r²SCAN predicts that NiFeTe2 [P-3m1] has a density of 7.61 g/cm³, a cohesive energy of 3.47 eV/atom and a states at Fermi level of 0.801 per eV per atom.
r²SCAN gives Mn2CoSb2 [Ibam] a largest atomic moment of 3.91 μB, a magnetisation of 1.07 T, a size of the spin polarisation at Fermi level of 16 % and a lead of parallel spins over the best other order of 28 meV per magnetic atom.
Experiment gives TlBr (Pm-3m) a band gap of 2.7 eV. HSE06 gives NaCl-type TlBr a calculated band gap of 2.87 eV.
AM05 predicts that ordered In0.5Al0.5P0.5As0.5 [P3m1] has a volume of 24.2 Å³ per atom.
r²SCAN gives LiGa2Al2 [I4/mmm] a density of 4.15 g/cm³, an energy above competing phases of 66 meV/atom, a cohesive energy of 2.99 eV/atom and a states at Fermi level of 0.33 per eV per atom.
GGA-PBEsol predicts that LiBaF3 [Pm-3m] has a lowest optical phonon at the zone centre (negative if imaginary) of 130.7 cm⁻¹.
GGA-PBEsol gives HgFeAl4Se8 [F-43m] ((001) biaxial strain, ε = +1.5%) a net moment of 0.29 μB per atom.
HSE06 gives InGaS2 [P-1] a calculated band gap of 2.45 eV.
r²SCAN predicts that Na4SiSe4 [P-421c] has a net moment of 0.00 μB per atom.
r²SCAN gives SrSi2S5 [I-42d] a volume of 23.8 Å³ per atom.
VASP (PBEsol with hybrid band edges) gives CuI with 20% CuBr, doped with 10^16.5 cm⁻³ Se, grown at 350 °C with anion share 0.81 a log10 of the holes per cm³ of 18.93, a log10 of the compensating charge per cm³ of 18.41, a log10 of the solubility per cm³ of 18.84 and a supersaturation of -0.151 eV.
In the lab, LuIrGe (Pnma) shows a volume of 17.65 Å³/atom (diffraction). GGA-PBE predicts that LuIrGe [Pnma] has a volume of 18.1 Å³ per atom.